Calculated properties

* Sr3Rh8B6 (Fmmm): r2SCAN meta-GGA electron–phonon coupling constant λ 0.28, relative contribution of the three lowest phonon branches to λ 7 %, critical temperature for superconductivity 0.00 K, anisotropic superconducting transition temperature 0.12 K, electronic heat capacity coefficient renormalised by electron-phonon coupling 14 mJ/(K² mol of formula units), density of states at the Fermi level for both spins 0.27 per eV per atom; vs measured: superconducting temperature = 3.4 K
* monoclinic AgVO3 (Cm, #8): PET-OMAD-S (machine-learned potential) volume 18.0 Å³ per atom; vs measured: AgVO3 (C2/c): volume = 14.08 Å³/atom (diffraction)